In the lab, SrCoO3 (Pm-3m) shows a Sommerfeld coefficient of 45.7 mJ/(mol K²) (from the heat capacity, on a polycrystal). We ran PBEsol+DMFT at 600 K, paramagnetic on 2H-SrCoO₃ (double counting: following, kelvin: 600) and found that its DMFT band gap in the paramagnetic phase is 0.0 eV, its DFT+DMFT mass enhancement factor is 2.7, its coefficient of the T-linear electronic heat capacity per formula unit in DMFT is 53.2 mJ/(mol K²), its max. long-lived local moment mz (DMFT, PM phase) is 0.9 Bohr magnetons and its largest unscreened (instantaneous) local moment along one axis within DMFT is 1.57 Bohr magnetons.